Compound; Symmetry; System; Theory; Remark; Result; experiment
spinel ZnSc2O4; -; -; DFT (LDA); -; calculated min. direct gap 2.943 eV; -
LiTlTe2; I-42d, No. 122; -; DFT-PBE; -; "mass density 5.49 g/cm^3; formation energy with respect to competing phases 64 meV per atom; crystal binding energy relative to isolated atoms 2.56 eV/atom"; -
CuS2; Pa-3; -; DFT-r2SCAN; -; "mass density 4.38 g/cm^3; formation energy with respect to competing phases 11 meV per atom; crystal binding energy relative to isolated atoms 3.45 eV/atom; electronic DOS g(E_F) 0.48 per eV per atom"; density = 4.24 g/cm³ (pyrite type)
Mg2Pt2Sn; P3m1, No. 156; -; DFT-PBE; -; "mass density 9.60 g/cm^3; crystal binding energy relative to isolated atoms 4.17 eV/atom; electronic DOS g(E_F) 0.43 per eV per atom"; -
orthorhombic CuGeO3; Pmma; -; r2SCAN+rVV10; -; volume per atom 11.7 A^3/atom; volume = 11.98 Å³/atom (diffraction)
HgAl2S4; I-4; -; r2SCAN+rVV10; -; "lowest zone-centre optical mode frequency 64 cm⁻¹; highest zone-centre phonon wavenumber with the longitudinal-optical (LO) correction 497 cm⁻¹"; -
(10−10) face of GaN (added atoms: 2 Cl and 1 H, structure ID 930572); -; -; PBEsol; -; E_rel (start = 0) 0.27 eV; -
HfNbTe; P4/nmm, No. 129; -; r2SCAN+D4; -; "mass density 9.44 g/cm^3; electronic DOS g(E_F) 0.718 per eV per atom"; -
PtAl; R-3m, No. 166; -; DFT-r2SCAN; -; lowest Γ-point phonon frequency excluding acoustic modes (imaginary reported as negative) 164.6 cm⁻¹; -
Al2PAs; R3m, No. 160; neutral P vacancy, relative to the pure elements, supercell of 28 atoms; DFT-r2SCAN; -; formation energy 4.88 eV; -
trimagnesium diantimonide; P-3m1, No. 164; under uniaxial strain of -1% in the [11-20] direction; DFT-PBEsol; -; "unit-cell edge length a 4.561 Å; lattice constant c 7.193 Å; mass density 4.086 g/cm^3; nearest-neighbor distance averaged over all atoms 2.868 Å; min. Mg–1NN distance 2.820 Å; largest Mg–ligand distance in the first coordination shell 3.244 Å"; "unstrained Mg3Sb2 (α, La2O3 type, P-3m1): a = 4.582, c = 7.243 Å; unstrained Mg3Sb2 (α, P-3m1): density = 4.088 g/cm³"
hafnium oxysulfide (001) surface; P2_13, No. 198; 8.4 Å thin film; DFT-PBEsol; -; E_surf 1.59 J m-2; -
N2S7O5; P1, No. 1; -; r2SCAN+D4; -; mass density 2.06 g/cm^3; -
MnFe4SiB2; I4/mcm, No. 140; -; DFT-r2SCAN; -; E_form -0.28 eV/atom; -
brannerite-type magnesium metavanadate; -; -; DFT-r2SCAN; -; calculated bandgap 3.00 eV; -
Ni2Pt2GeSi3; Pm, No. 6; -; DFT-PBE; -; "mean Ni–neighbor distance (10 nearest neighbors) 2.620 Å; mean Pt–neighbor distance (10 nearest neighbors) 2.630 Å"; -
Li3MgSi2; R3m, No. 160; -; DFT-r2SCAN; -; "mass density 1.63 g/cm^3; formation energy with respect to competing phases 51 meV per atom; crystal binding energy relative to isolated atoms 2.84 eV/atom; electronic DOS g(E_F) 0.20 per eV per atom"; -
Ga2ScInN4; P4mm; -; HSEsol; -; calculated min. direct gap 2.102 eV; -
awaruite (Ni3Fe); -; (001)-plane biaxial strain: -4.5%; PET-OMat-S (machine-learned potential); -; "energy difference ΔE with respect to the unstrained lattice 39.50 meV per atom; mean in-plane normal stress in the tension-positive convention -14.60 GPa"; -
Cd2As3I; C2/c, No. 15; -; DFT-HSE06; -; E_form -0.29 eV/atom; -
RbLi3TiS4; P-43m; -; r2SCANh; -; calculated bandgap 3.82 eV; -
wurtzite CdTe; P63mc; started as wurtzite; PBE0; -; calculated min. direct gap 2.150 eV; CdTe (P63mc): band gap = 1.47 eV (film, UV-Vis absorption)
CuSnO2; P4mm, No. 99; two-dimensional crystal, 3-layer; rev-vdW-DF2; doubtful; cleaving energy 0.34 J m-2; -
tricalcium tellurate; P2_1/c, No. 14; -; DFT-r2SCAN; -; "mass density 4.40 g/cm^3; formation energy with respect to competing phases -72 meV per atom; crystal binding energy relative to isolated atoms 5.17 eV/atom"; -
Rb3In3Te4I4; P222, No. 16; -; DFT-r2SCAN; -; volume per atom 42.7 A^3/atom; -
LiNiSb; F-43m; -; DFT-r2SCAN; -; "average C_abs/V of a small sphere in water (λ = 700–1350 nm) 5.0 μm² per μm³; average C_abs/V of a small sphere in water (λ = 400–700 nm) 39.4 μm² per μm³"; -
Sc2Ni2Sn; P4/mbm, No. 127; -; r2SCAN+rVV10, for the best-conducting or the mean polarisation; above a zero of ε1 at 2.24 eV that is too damped to count; lowest plasmon energy for the electric field along the most conductive direction or averaged over directions 14.83 eV; -
WV2; Fd-3m, No. 227; -; DFT-PBEsol; without LO-TO splitting; maximum zone-center phonon frequency (no LO-TO splitting) 461 cm⁻¹; -
Li4NpZrN4; P-3m1, No. 164; -; DFT-r2SCAN; -; net magnetization 0.30 μB/atom; -
manganese bismuthide; Cmcm, No. 63; -; SevenNet-l3i5 (machine-learned potential); -; volume per atom 23.3 A^3/atom; MnBi (P63/mmc): volume = 24.50 Å³/atom (diffraction)
ScPt2; Fd-3m, No. 227; using the ScNi2 cell parameters; DFT-PBEsol; -; "nearest-neighbor distance averaged over all atoms 2.547 Å; ⟨d⟩ from the Pt site to its 6 NNs 2.409 Å"; -
ilmenite-type cobalt metatitanate; -; -; r2SCAN+U; -; "degree of spin polarisation of a current flowing in the best direction 0.0 %; largest altermagnetic splitting between spin-up and spin-down bands 0.00 eV; mean altermagnetic spin-splitting energy ⟨ΔE⟩ 0.000 eV"; -